We ran DFT (PBEsol) on WTe2 (space group R-3m) (compare: structure) and found that its PBEsol equilibrium volume is 25.53 Å³/atom and its PBEsol formation enthalpy ΔH_f at 0 K is -0.081 eV/atom. Experiment gives WTe2 (Pmn21) a formation enthalpy of -38 kJ/mol (single crystal, 298.15 K, fluorine combustion calorimetry).

We ran DFT (PBEsol) on Rb5Na7Lu4F24 (space group P2) (compare: mixture) and found that its PBEsol equilibrium volume is 16.00 Å³/atom and its PBEsol formation enthalpy ΔH_f at 0 K is -3.265 eV/atom.

When NaCuS (space group P4/nmm) (compare: mixture) is calculated with DFT (PBEsol), the PBEsol equilibrium volume is 16.29 Å³/atom and the PBEsol formation enthalpy ΔH_f at 0 K is -0.647 eV/atom.

When L12 PtCu3 (compare: elements) is calculated with DFT (PBEsol), the PBEsol equilibrium volume is 12.33 Å³/atom and the PBEsol formation enthalpy ΔH_f at 0 K is -0.129 eV/atom. When it is measured, the formation enthalpy is -43.19 kJ/mol (powder, direct synthesis calorimetry).